Simulation summary

Mn₂Ga₂S₅ in P-3m1; r2SCAN+rVV10 (remark: not the ground state); lattice constant a 3.682 Å; lattice constant c 15.25 Å; density 3.798 g/cm³; mean distance to the nearest neighbour 2.344 Å; vs measured: a = 3.72 Å (295 K, powder XRD), density = 3.73 g/cm³ (trigonal)